DFT results

We ran r2SCAN meta-GGA on monoclinic Rb₂SrCd₂O₄ in C2/m, monoclinic and found that its mean atomic volume is 19.9 Å^3/atom.
We ran HSE06 hybrid DFT on rhombohedral ordered Hg₀.₅Zn₀.₅O in R-3m, rhombohedral (biaxial ε∥ = -0.8%, (10-10) plane) (remark: doubtful: a label or description may not fit the structure that was computed) and found that its mean atomic volume is 13.5 Å^3/atom.
When KAlSb in C2/m is calculated with HSE06 hybrid DFT, the mean atomic volume is 33.1 Å^3/atom.
When rhombohedral Mo₆Co₇ in R-3m, rhombohedral is calculated with r2SCAN meta-GGA, the mean atomic volume is 12.8 Å^3/atom. Experiment gives it a volume of 12.90 Å³/atom (diffraction).
We ran BEEF-vdW on Cs2PbCl2At2 in I4/mmm (at 3 GPa) and found that its mean atomic volume is 41.5 Å^3/atom.
When rhombohedral CdAl₄As₄S in R3m, rhombohedral is calculated with PET-MAD-S 1.6 (machine-learned potential), the mean atomic volume is 23.3 Å^3/atom.
We ran DFT (PBEsol) on In3Al5P6As2 in R3m and found that its mean atomic volume is 22.8 Å^3/atom.
We ran r2SCAN meta-GGA on orthorhombic Ag₂SF in Imma, orthorhombic and found that its mean atomic volume is 16.3 Å^3/atom.
When orthorhombic Ta₂Rh₅Pt in Pbam, orthorhombic is calculated with r2SCAN meta-GGA, the mean atomic volume is 14.6 Å^3/atom.
We ran r2SCAN+rVV10 on Hf2ZrS3Te3 in P3m1 and found that its mean atomic volume is 26.4 Å^3/atom.
When tetragonal zirconium monosulfide in P4/nmm, tetragonal (uniaxially strained by +2% along [100]) is calculated with vdW-DF3-opt1, the mean atomic volume is 17.7 Å^3/atom. In experiments on unstrained ZrS (P4/nmm), the volume is 19.88 Å³/atom (diffraction).
We ran DFT (PBEsol) on monoclinic Sr₂LaWO₆ in C2/m, monoclinic (biaxial ε∥ = +0.5%, (001) plane) and found that its mean atomic volume is 14.8 Å^3/atom.
We ran r2SCAN+D3(BJ) on monoclinic C₅H₁₃Cl₃N₂Mn in P2₁, monoclinic and found that its mean atomic volume is 10.9 Å^3/atom.
When Pd3Cu2Zn4 in C2/m is calculated with r2SCAN meta-GGA, the mean atomic volume is 13.5 Å^3/atom.
We ran r2SCAN+U on orthorhombic Ba₂NiO₃ in Immm, orthorhombic and found that its mean atomic volume is 17.3 Å^3/atom.
When tetragonal RbAl(NH₂)₄ in P4/n, tetragonal is calculated with r2SCAN+rVV10, the mean atomic volume is 9.5 Å^3/atom. Measurements on RbAl(NH2)4 (P4/n) find a volume of 10.55 Å³/atom (diffraction).
When FrLaHgS3 in Cmcm is calculated with r2SCAN+rVV10, the mean atomic volume is 30.9 Å^3/atom.
When ZrGeO4 in I41/a (+1.5% biaxial strain in the (001) plane) is calculated with r2SCAN meta-GGA, the mean atomic volume is 10.7 Å^3/atom. In experiments on unstrained ZrGeO4 (I41/a), the volume is 10.41 Å³/atom (diffraction).
When Ge2ON2 in Imm2 is calculated with r2SCAN+rVV10, the mean atomic volume is 13.6 Å^3/atom. Experiment gives Ge2ON2 (Cmc21) a volume of 13.68 Å³/atom (diffraction).
We ran r2SCAN-L on orthorhombic ordered Cd₀.₅Mg₀.₅S in Pmn2₁, orthorhombic (uniaxially strained by +2.4% along [001]) and found that its mean atomic volume is 23.9 Å^3/atom.
We ran r2SCAN meta-GGA on tetragonal La₂Pt₄Al₃Si in P-4m2, tetragonal and found that its mean atomic volume is 19.2 Å^3/atom.
When stannite Cu₂ZnSiTe₄ in I-42m, tetragonal (uniaxially strained by +1.5% along [110]) is calculated with HSE06 hybrid DFT, the mean atomic volume is 27.1 Å^3/atom.
When AuAg3In2 in Pm is calculated with DFT (PBEsol), the mean atomic volume is 18.5 Å^3/atom.
When monoclinic BaBO₂(OH) in P2₁/c, monoclinic is calculated with r2SCAN meta-GGA, the mean atomic volume is 13.8 Å^3/atom.
When rhombohedral Ta₂Nb₅Co₆ in R-3m, rhombohedral is calculated with r2SCAN meta-GGA, the mean atomic volume is 14.3 Å^3/atom.
When tetragonal La₂Pd₂PNO₂ in P4mm, tetragonal is calculated with r2SCAN meta-GGA (remark: doubtful: this method may have relaxed the cell to another structure than the given one), the mean atomic volume is 17.5 Å^3/atom.
We ran Stillinger-Weber (force field) on rhombohedral Zn₇S₆Se in R3m, rhombohedral and found that its mean atomic volume is 20.2 Å^3/atom.
We ran PET-OMat-S+D3(BJ) (machine-learned potential) on monoclinic ordered In₀.₅Ga₀.₂₅Al₀.₂₅Sb₀.₅As₀.₅ in Cm, monoclinic (uniaxially strained by +0.8% along [001]) and found that its mean atomic volume is 28.7 Å^3/atom.
When tetragonal BaCa₂NP in P4/mmm, tetragonal (pressure: 4.5 GPa) is calculated with HSE06 hybrid DFT, the mean atomic volume is 22.9 Å^3/atom.
When tetragonal Cs₂NbCl₅F in I4mm, tetragonal is calculated with r2SCAN+rVV10, the mean atomic volume is 29.3 Å^3/atom.
When DyPtAs in P63/mmc is calculated with r2SCAN meta-GGA, the mean atomic volume is 20.0 Å^3/atom.
We ran DFT (PBEsol) on tetragonal Rb₂TeCl₂Br₄ in I4/m, tetragonal and found that its mean atomic volume is 32.8 Å^3/atom.